## Mo-Ru compound MoRu₂ in C2/m, #12
DFT (r2SCAN) results
shear modulus of elasticity: 147 GPa
Young's modulus E: 380 GPa
Poisson ratio: 0.29
crystal density: 11.6 g/cm^3
K: 306 GPa
universal anisotropy index A^U: 0.07

## Fe3Al2B2 in Cmmm
DFT (r2SCAN) results
shear modulus of elasticity: 123 GPa
Young's modulus E: 298 GPa
Poisson ratio: 0.21
crystal density: 5.77 g/cm^3
K: 170 GPa
universal anisotropy index A^U: 0.39

## potassium chromium sulfide (KCr₂₀S₃₂) in P2/m, #10
DFT (r2SCAN) results
shear modulus of elasticity: 32 GPa
Young's modulus E: 81 GPa

## copper cobalt oxide (Cu₂Co₃O₅) in Pc, #7
r2SCAN+U results
shear modulus of elasticity: 63 GPa
Young's modulus E: 169 GPa

## Sc-Pd-Ga-Al compound Sc₂Pd₂Ga₃Al in Cm, #8
DFT (r2SCAN) results
shear modulus of elasticity: 56.1 GPa
Young's modulus E: 145 GPa
Poisson ratio: 0.29
crystal density: 6.63 g/cm^3
K: 116 GPa
universal anisotropy index A^U: 0.63

## La2RhPd3Ge4 in P-4m2
DFT (r2SCAN) results
shear modulus of elasticity: 31.7 GPa
Young's modulus E: 87.4 GPa
Poisson ratio: 0.38
crystal density: 8.54 g/cm^3
K: 121 GPa
universal anisotropy index A^U: 2.8

## LaY5Se6 in C2/m
DFT (r2SCAN) results
shear modulus of elasticity: 34.6 GPa
Young's modulus E: 91.0 GPa
Poisson ratio: 0.32
crystal density: 5.94 g/cm^3
K: 82.1 GPa
universal anisotropy index A^U: 4.3

## Y-Sc-Zn compound Y₂ScZn₆ in P6/mmm, #191
DFT (r2SCAN) results
shear modulus of elasticity: 50.4 GPa
Young's modulus E: 124 GPa
Poisson ratio: 0.23
crystal density: 5.96 g/cm^3
K: 75.1 GPa
universal anisotropy index A^U: 0.34

## Cu₂Ca₂AsP in P6̄m2, #187
DFT (r2SCAN) results
shear modulus of elasticity: 52.6 GPa
Young's modulus E: 128 GPa
Poisson ratio: 0.22
crystal density: 4.54 g/cm^3
K: 71.6 GPa
universal anisotropy index A^U: 0.48

## Mg4CdSe5 in R3m
DFT (r2SCAN) results
shear modulus of elasticity: 17 GPa
Young's modulus E: 46 GPa

## magnesium hafnium oxide (MgHfO₃) in R3̄, #148
DFT (r2SCAN) results
shear modulus of elasticity: 82 GPa
Young's modulus E: 211 GPa

## VYSbO₆ in Cc, #9
r2SCAN+U results
shear modulus of elasticity: 73.6 GPa
Young's modulus E: 191 GPa
Poisson ratio: 0.30
crystal density: 5.34 g/cm^3
K: 153 GPa
universal anisotropy index A^U: 0.59

## lutetium platinum germanide (LuPt₂Ge) in Cmcm, #63
DFT (r2SCAN) results
shear modulus of elasticity: 64 GPa
Young's modulus E: 170 GPa

## ZnSb₂Te in R3m, #160
r2SCAN+rVV10 results
shear modulus of elasticity: 19.1 GPa
Young's modulus E: 48.5 GPa
Poisson ratio: 0.27
crystal density: 5.82 g/cm^3
K: 33.3 GPa
universal anisotropy index A^U: 0.44

## NaCl-type SnTe
DFT (r2SCAN) results
shear modulus of elasticity: 31 GPa
Young's modulus E: 75.3 GPa
experiment: shear modulus 20.8 GPa (isotropic average of measured elastic constants), Young's modulus 51.2 GPa (ultrasonic pulse echo)

## indium antimonide (In₃Sb) in Pmmm, #47
r2SCAN+rVV10 results
shear modulus of elasticity: 9.8 GPa
Young's modulus E: 27.4 GPa
Poisson ratio: 0.39
crystal density: 7.27 g/cm^3
K: 42.3 GPa
universal anisotropy index A^U: 1.2

## C₆N₂Se₂S₂Cl₂ in P2₁/c, #14
r2SCAN+rVV10 results
shear modulus of elasticity: 10.3 GPa
Young's modulus E: 26.4 GPa
Poisson ratio: 0.28
crystal density: 2.87 g/cm^3
K: 18.6 GPa
universal anisotropy index A^U: 2.4

## BaOs2Si2 in Pnma
DFT (r2SCAN) results
shear modulus of elasticity: 39 GPa
Young's modulus E: 107 GPa

## Fe-Pt-Zn compound FePt₂Zn in P4/mmm, #123
DFT (r2SCAN) results
shear modulus of elasticity: 83.1 GPa
Young's modulus E: 220 GPa
Poisson ratio: 0.32
crystal density: 15.1 g/cm^3
K: 206 GPa
universal anisotropy index A^U: 0.44

## Sc4C2As in Cmcm
DFT (r2SCAN) results
shear modulus of elasticity: 82 GPa
Young's modulus E: 200 GPa

## MoPt5Zn4 in P4/mmm
DFT (r2SCAN) results
shear modulus of elasticity: 84.5 GPa
Young's modulus E: 224 GPa
Poisson ratio: 0.32
crystal density: 15.4 g/cm^3
K: 211 GPa
universal anisotropy index A^U: 0.61

## hafnium zirconium nickel silicide (Hf₂ZrNi₄Si₄) in Immm, #71
DFT (r2SCAN) results
shear modulus of elasticity: 122 GPa
Young's modulus E: 301 GPa

## Ti-Ni-In compound TiNi₂In₅ in I4/mmm, #139
DFT (r2SCAN) results
shear modulus of elasticity: 44.6 GPa
Young's modulus E: 116 GPa
Poisson ratio: 0.30
crystal density: 8.50 g/cm^3
K: 94.8 GPa
universal anisotropy index A^U: 0.03

## yttrium manganese gallium oxide (YMnGaO₅) in Pbam, #55
r2SCAN+U results
shear modulus of elasticity: 94.7 GPa
Young's modulus E: 243 GPa
Poisson ratio: 0.29
crystal density: 5.59 g/cm^3
K: 185 GPa
universal anisotropy index A^U: 0.28